Computed values

Crystal, Space group, Case, lab value, Functional, Remark, Result
LiYSiO4, P21/c, electrons, -, r2SCAN + SOC, -, Seebeck coefficient S at T = 600 K and doping concentration 1e+18 cm⁻³ -523 μV/K; Seebeck coefficient S at T = 600 K and doping concentration 1e+19 cm⁻³ -327 μV/K; Seebeck coefficient S at T = 600 K and doping concentration 1e+20 cm⁻³ -147 μV/K
cubic BaSnO3(100) covered by monoclinic XeF3(11-1), -, -, -, r2SCAN+rVV10 with HSE06 band edges, -, valence band offset of XeF3 with respect to BaSnO3 -1.41 eV; conduction band offset of XeF3 with respect to BaSnO3 0.241 eV
Na2AlGaS4 (sodium aluminum gallium sulfide), I-4, -, -, AM05, -, enthalpy of formation -1.03 eV/atom
Rh3InSnSe2 (rhodium indium tin selenide), R-3m, -, -, DFT-HSE06, -, bandgap calculated with spin–orbit coupling (SOC) 0.00 eV
Sc3RuPd2Ge3, Amm2, -, -, DFT-r2SCAN, -, density of states at the Fermi energy 0.45 per eV per atom
GaAl2Sb3 (gallium aluminum antimonide), Cc, "interstitial H atom, in the growth environment that most promotes this defect", -, r2SCAN+rVV10 with HSE06 band edges, -, defect formation energy at mid-gap 1.59 eV
Pd2AuSi4 (palladium gold silicide), R-3m, -, -, DFT-r2SCAN, -, Pd-site field-gradient asymmetry parameter 0.00
Zn3BeAlAsS4, P1, -, -, DFT-HSE06, -, theoretical smallest direct gap 3.42 eV
La2RuIr3Sb4 (lanthanum ruthenium iridium antimonide), P-4m2, -, -, DFT-r2SCAN, -, shear modulus G 50.8 GPa; elastic modulus (E) 136 GPa; Poisson's ratio ν 0.34; ρ_calc 11 g/cm³; modulus of hydrostatic compression 141 GPa; universal elastic anisotropy (AU) 0.04
Sc4MgRh2Ga intermetallic, R-3m, -, -, DFT-r2SCAN, -, main component Vzz of the EFG tensor at Mg -0.48 ×10²¹ V/m²; Mg-site field-gradient asymmetry parameter 0.00; magnitude of CQ(Mg) 2.32 MHz; max. NQR freq. (Mg) 0.697 MHz; main component Vzz of the EFG tensor at Rh -1.18 ×10²¹ V/m²; Rh-site field-gradient asymmetry parameter 0.00
Sc2PtAl, P4/mmm, -, -, DFT-r2SCAN, -, R at λ = 450 nm 47 %; R at λ = 550 nm 51 %; R at λ = 633 nm 55 %; R at λ = 650 nm 56 %
ScZr2Ga intermetallic, P4/mmm, -, -, DFT-r2SCAN, -, main component Vzz of the EFG tensor at Sc -0.68 ×10²¹ V/m²; Sc-site field-gradient asymmetry parameter 0.00; magnitude of CQ(Sc) 3.60 MHz; max. NQR freq. (Sc) 0.771 MHz; main component Vzz of the EFG tensor at Zr -2.26 ×10²¹ V/m²; Zr-site field-gradient asymmetry parameter 0.51
VMn2B4 (vanadium manganese boride), Immm, -, -, DFT-r2SCAN, -, R at λ = 450 nm 48 %; R at λ = 550 nm 55 %; R at λ = 633 nm 54 %; R at λ = 650 nm 54 %
NaLiVBr6 (sodium lithium vanadium bromide), C2, -, -, DFT-HSE06, -, maximum magnitude of the atomic-sphere moment μ(V) 1.06 Bohr magnetons
Zr2TiNi3PdAs4, Pm, -, -, r2SCAN + SOC, "The undoped crystal's own electrons and holes change the coefficient by 10 μV/K or more up to 10²⁰ per cm³ at 300 K, up to 10²¹ at 600 K and up to 10²¹ at 900 K, and the second set's often at heavier doping and lower temperature too. Those values, of which some even have their sign reversed, hang on the overlap, and on giving electrons and holes the same relaxation time. r2SCAN can close a real gap. HSE06 gives these bands no gap", number density of carriers of each sign without doping at 300 K 2.2e+20 cm^-3; number density of carriers of each sign without doping at 600 K 4.1e+20 cm^-3; number density of carriers of each sign without doping at 900 K 7e+20 cm^-3
(0 1 0)-oriented Cu2ZnSiSeS3 surface, Cm, "CuS-terminated, with ZnSiSeS beneath, from the bulk band edges", -, DFT-r2SCAN, -, E_vac − E_CBM 4.11 eV
Sr2InBiAs (strontium indium bismuth arsenide), P21/m, -, -, r2SCAN+rVV10, -, dNN(In–As) 2.69 angstrom; dNN(Sr–As) 3.15 angstrom; dNN(In–Bi) 3.43 angstrom
Mn3Ni5 intermetallic, Cmmm, +1% [010] uniaxial strain, -, DFT-r2SCAN, -, net magnetization 1.80 μB/atom
Y3Pd3In2Sn intermetallic, Amm2, -, -, DFT-r2SCAN, -, incompressibility 98 GPa
Co8Pd intermetallic, I4/mmm, "(3 0 1) face, Co8Pd-terminated, with Co8Pd beneath", -, DFT-r2SCAN, -, μ_loc (topmost Co atoms) 2.03 Bohr magnetons; μ_loc (topmost Pd atoms) 0.31 Bohr magnetons
Ca2Rh3Sb (calcium rhodium antimonide), R-3m, -, -, DFT-r2SCAN, -, ε2^inter(3 eV) 7.7; ε2^inter(5 eV) 7.9
Tm4Mn4Sn7 intermetallic, I4/mmm, -, volume = 21.54 Å³/atom (diffraction), DFT-r2SCAN, -, cell volume per atom 22.1 Å³ per atom
In2Ga2P2AsSb, C2, superlattice with a 3 + 3 repeat, -, DFT-PBEsol, -, cell volume per atom 25.3 Å³ per atom
beta-LiRhO2, -, negative charge carriers (e⁻), -, HSE06 + SOC, -, Seebeck coefficient S at T = 300 K and doping concentration 1e+18 cm⁻³ -652 μV/K; Seebeck coefficient S at T = 300 K and doping concentration 1e+19 cm⁻³ -454 μV/K; Seebeck coefficient S at T = 300 K and doping concentration 1e+20 cm⁻³ -260 μV/K; Seebeck coefficient S at T = 300 K and doping concentration 1e+21 cm⁻³ -98 μV/K
LiZn(CO3)(OH), Pmn21, "Li-site vacancy, in the growth environment that most promotes this defect", -, r2SCAN with HSE06 band edges, further charges may be stable, defect formation energy at mid-gap 0.60 eV
MgHg3S2Te2, Amm2, on the lattice of CdHg3S2Te2, -, DFT-r2SCAN, doubtful: the gap is so narrow that the bands may be crossed or inverted, theoretical energy gap 0.05 eV
PdZn5 intermetallic, Pmmn, -, -, DFT-r2SCAN, -, worst-axis resistivity scaling figure of merit ρ0 × λ 10.9 ×10⁻¹⁶ Ω m²
Ti6BeSb2, P-62m, -, -, DFT-r2SCAN, -, real permittivity ε′ at 633 nm 2.2; ε2 at 633 nm 20
Zn2CoAsO6, C2/c, -, -, r2SCAN+U shifted to the HSE06 gap, -, refractive index n (λ → ∞) 2.06; high-frequency dielectric constant 4.24; n at 589 nm 2.12; zero-frequency electronic birefringence Δn(0) 0.132; birefringence at 589 nm 0.151; νd 26
Y4GeSi3, Pmm2, -, -, DFT-r2SCAN, -, main component Vzz of the EFG tensor at Ge -8.34 ×10²¹ V/m²; Ge-site field-gradient asymmetry parameter 0.30; magnitude of CQ(Ge) 39.5 MHz; max. NQR freq. (Ge) 6.54 MHz
MgTi2MnIr2Al2, P-4m2, -, -, DFT-r2SCAN, -, shear modulus G 73.7 GPa; elastic modulus (E) 192 GPa; Poisson's ratio ν 0.30; ρ_calc 8.63 g/cm³; modulus of hydrostatic compression 163 GPa; universal elastic anisotropy (AU) 2.4
CaLaMg intermetallic, P4/nmm, -, -, DFT-r2SCAN, -, R at λ = 450 nm 59 %; R at λ = 550 nm 68 %; R at λ = 633 nm 68 %; R at λ = 650 nm 68 %